At the HSE06 hybrid DFT level, HgBiSb in C2/m, No. 12 shows a calculated bandgap of 0.0 eV. According to DFT-LDA, Hf6AlGa in P-6m2 has a calculated bandgap of 0.0 eV. According to HSE06 hybrid DFT, γ-Ge3N4 in Fd-3m (-0.8% biaxial strain in the (110) plane) has a calculated bandgap of 3.4 eV. At the HSE06 hybrid DFT level, RaCu2TiS4 in Ama2, No. 40 shows a calculated bandgap of 2.5 eV. When unstrained InSe (P63/mmc) is measured, the band gap is 1.27 eV (300 K, optical absorption). According to HSE06+D3, β-InSe (sheared by +2.4% between the [1-100] and [11-20] axes) has a calculated bandgap of 1.3 eV. In the lab, bulk CeSi2 (I41/amd) shows a band gap of 0 eV (a metal, no gap). According to DFT (PBEsol), the (110) surface of CeSi2 in I41/amd (10.0 Å film) has a calculated bandgap of 0.0 eV. At the HSE06 hybrid DFT level, Au3NbSe3Te in R3m, No. 160 shows a calculated bandgap of 1.3 eV. According to HSE06 hybrid DFT, NiInTiSe3 in P2_1/m, No. 11 has a calculated bandgap of 0.1 eV. At the DFT-LDA level, ZnSnN2 in R-3m, No. 166 shows a calculated bandgap of 0.6 eV. At the r²SCAN+U level, Rb2CaPu3O12 in P-1, No. 2 shows a calculated bandgap of 1.4 eV. At the r2SCAN meta-GGA level, NiGe in P6_3/mmc, No. 194 shows a calculated bandgap of 0.0 eV. At the HSEsol level, CaCo2Si2 in I4/mmm, No. 139 shows a calculated bandgap of 0.0 eV. At the r2SCAN meta-GGA level, Mg2Zn2Se3S in C2, No. 5 shows a calculated bandgap of 2.7 eV. At the r²SCAN+rVV10 level, SnTe2S6 in C2/m, No. 12 shows a calculated bandgap of 0.9 eV. At the HSE06 hybrid DFT level, CdZnAsBr in R3m, No. 160 shows a calculated bandgap of 0.4 eV. According to HSE06 hybrid DFT, CaTiS3 in Pnma, No. 62 has a calculated bandgap of 1.0 eV.